DFT results

Ga2PAs (110) surface [Pca21], 9.6 Å thick
functional: HSE06
calculated minimum vertical band gap: 1.166 eV
measured: GaP0.5As0.5 (alloy, F-43m): smallest direct gap 2.04 eV (polycrystal, 1e+17 carriers per cm³, 300 K, electroreflectance)

In2GaAlN4 [Amm2], uniaxial strain ε = -0.5% along [100]
functional: r²SCAN
calculated minimum vertical band gap: 1.072 eV

InCdGaF6 [P312], +2.4% biaxial strain parallel to (0001)
functional: evGW0@r2SCAN
calculated minimum vertical band gap: 5.883 eV

CaC2 [I4/mmm], +4.5% biaxial strain parallel to (001)
functional: optB88-vdW
calculated minimum vertical band gap: 2.817 eV

C5H8Cl8V2O5 [P21/c]
functional: LDA
calculated minimum vertical band gap: 1.062 eV

Be2Cd3STe4 [R3m]
functional: GW (G0W0@r2SCAN)
calculated minimum vertical band gap: 1.480 eV

orthorhombic tridymite (SiO2) [C2221], +1% biaxial strain parallel to (001)
functional: DD-RSH-CAM
calculated minimum vertical band gap: 11.00 eV
measured: unstrained SiO2 (P42/mnm): optical gap 8.75 eV (single crystal, 290 K, optical absorption threshold)

SrSe3 [P-421m], lattice parameters set to SrS3 values
functional: GW (G0W0@HSE06)
calculated minimum vertical band gap: 2.441 eV

ScAlN2 [I41/amd], at 4 GPa
functional: RS-DDH
calculated minimum vertical band gap: 2.033 eV

NaBiTi2O6 [C2/c]
functional: optPBE-vdW
calculated minimum vertical band gap: 3.236 eV
measured: Bi0.5Na0.5TiO3 (rhombohedral perovskite, R3c): band gap 3.3 eV

KH3NBr [P21]
functional: DD-PBE0
calculated minimum vertical band gap: 7.750 eV

CsZnCdBO3Cl2 [R3], at 1.5 GPa
functional: DD-r2SCANH
calculated minimum vertical band gap: 7.578 eV

MgBe2N2 [P-3m1]
functional: HISS
calculated minimum vertical band gap: 7.679 eV

wurtzite MgSe, uniaxial strain ε = +2.25% along [1-100]
functional: ωB97X
calculated minimum vertical band gap: 7.927 eV
measured: unstrained MgSe (zinc blende, F-43m): band gap 4.05 eV (300 K)

LiCa2AlSe4 [I-4]
functional: rSCAN
calculated minimum vertical band gap: 3.492 eV

Rb2LaInO4 [P2/m]
functional: N12-SX
calculated minimum vertical band gap: 3.744 eV
harmonic average of the effective mass of holes over crystal directions: 1.533 m0

Y2In2GaN5 [R-3m]
functional: PBEsol
calculated minimum vertical band gap: 1.387 eV

BaTiS4 (001) surface [C2/c], 11.1 Å thick
functional: HSE12
calculated minimum vertical band gap: 2.617 eV

Mg2SeS [P-4m2], uniaxial strain ε = -3% along [100]
functional: HSE06
calculated minimum vertical band gap: 3.710 eV
strain energy: 3.984 meV atom⁻¹
uniaxial stress (tension positive): -1.755 GPa

Tl2CdZnF6 [P4/mmm]
functional: SCAN+rVV10
calculated minimum vertical band gap: 4.349 eV

Zr3TiO8 [P-43m], -1.2% biaxial strain parallel to (001)
functional: HSE06
calculated minimum vertical band gap: 5.242 eV
strain energy: 4.812 meV atom⁻¹
average in-plane normal stress (+ tensile, − compressive): -5.633 GPa

GeSi7 [P-4m2], -3% uniaxial strain along [001]
functional: WC
remark: doubtful: the gap is so narrow that the bands may be crossed or inverted
calculated minimum vertical band gap: 0.190 eV

KBiSn2O6 [R3]
functional: DSH
calculated minimum vertical band gap: 4.764 eV
optical transition energy (median): 9.717 eV

Al2NP [R3m], -1.2% biaxial strain in the (0001) plane
functional: HSE06+D3(BJ)
calculated minimum vertical band gap: 0.205 eV
strain energy: 3.716 meV atom⁻¹
average in-plane normal stress (+ tensile, − compressive): -3.284 GPa